Table 1. Atomic electron affinity of some elements
Element	EA (kJ/mol)
Ir	151
Rh	110
Zr	42
Th	59
Si	134
B	27